First-principles data

| Crystal | Symmetry | Method | Result | observed |
|---|---|---|---|---|
| NbGe$_2$ | Fddd | DFT (r2SCAN) | convex hull distance ΔE$_{hull}$ 38 meV per atom; cohesive energy 5.02 eV per atom; total density of states (TDOS) at E$_F$ 0.34 per eV per atom; band-structure Sommerfeld coefficient γ$_{band}$ 2.40 mJ/(mol K²); volumetric mass density 8.08 g/cc | NbGe2 (CrSi2 type, P6222): density = 8.2 g/cm³ (x-ray density); NbGe2 (P6222): Sommerfeld coefficient = 7.35 mJ/(mol K²) (by heat capacity, on a single crystal) |
| TiP$_2$ | Pnma | DFT (r2SCAN) | equilibrium volume at 300 K 14.39 A^3/atom; theoretical density at a temperature of 300 K 4.22 g/cc; B$_{static}$ 135 GPa; incompressibility at 0 K 132 GPa; incompressibility at 300 K 130 GPa; C$_p$(300 K) 65.7 J/(mol K) | TiP2 (phase not stated): density = 4.272 g/cm³ (X-ray) |
| MgRuGa$_2$ | Cmcm | DFT (r2SCAN) | convex hull distance ΔE$_{hull}$ 72 meV per atom; cohesive energy 3.72 eV per atom; total density of states (TDOS) at E$_F$ 0.28 per eV per atom; band-structure Sommerfeld coefficient γ$_{band}$ 2.64 mJ/(mol K²); volumetric mass density 6.81 g/cc | - |
| AuSn with 4/10 of the Sn sublattice occupied by Ga | - | DFT (r2SCAN) | relative volume change upon formation from the pure elements 1.80 %; ΔH$_f$ -0.1833 eV/atom; energy relative to competing phases 0.0197 eV/atom | - |
| Mn$_6$FeCo | P4/mmm | DFT (r2SCAN) | vibrational entropy at 50 K 10.4 J/(mol K); vibrational entropy at 100 K 56.8 J/(mol K); vibrational entropy at 200 K 154.4 J/(mol K); vibrational entropy at 298 K 225.6 J/(mol K); vibrational entropy at 600 K 359.2 J/(mol K); vibrational entropy at 1000 K 460.0 J/(mol K) | - |
| Sc$_2$GaSi | Amm2 | DFT (r2SCAN) | convex hull distance ΔE$_{hull}$ 0.0 meV per atom; cohesive energy 4.68 eV per atom; total density of states (TDOS) at E$_F$ 0.61 per eV per atom; band-structure Sommerfeld coefficient γ$_{band}$ 5.76 mJ/(mol K²); volumetric mass density 4.10 g/cc | - |
| CoPtGe | F-43m | PBEsol+DMFT | electronic specific-heat coefficient γ 5.376 mJ/(mol K²) | - |
| Cu$_3$Cr$_4$Te$_8$ | Imm2 | DFT (r2SCAN) | convex hull distance ΔE$_{hull}$ 12 meV per atom; cohesive energy 3.28 eV per atom; total density of states (TDOS) at E$_F$ 0.22 per eV per atom; band-structure Sommerfeld coefficient γ$_{band}$ 7.8 mJ/(mol K²); volumetric mass density 6.46 g/cc; formation energy per atom including spin-orbit coupling -0.355 eV per atom | - |